Calculated properties

Crystal & Symmetry & System & experimental value & Theory & Theoretical band gap [eV] \\
\hline
Li$_2$HfTiIr$_2$Sn$_2$ & #115 & - & - & HSE06 hybrid DFT & 1.75 \\
α-PbO2-type SnO$_2$ & #60 & -1.2% axial strain in the [001] direction & SnO2 (Pbcn): band gap = 3.74 eV (film, optical transmission) & HSE06 hybrid DFT & 3.25 \\
CsBi$_3$Se$_5$ & #62 & using the r2SCAN-rVV10 relaxed structure & - & HSE06 hybrid DFT & 1.48 \\
Ca2SiO4 & I-42d & - & - & DD-r2SCANH & 8.05 \\
Ag$_3$H$_2$F & #139 & - & - & evGW0@r2SCAN & 1.36 \\
Ag$_2$HfTe$_3$ & #12 & - & - & HSE06 hybrid DFT & 1.05 \\
HfNbMnFe & #99 & - & - & r2SCAN meta-GGA & 0.00 \\
TlMnCl$_3$ & #62 & (010) facet, film 3.8 angstroms in thickness & - & r2SCAN meta-GGA & 3.33 \\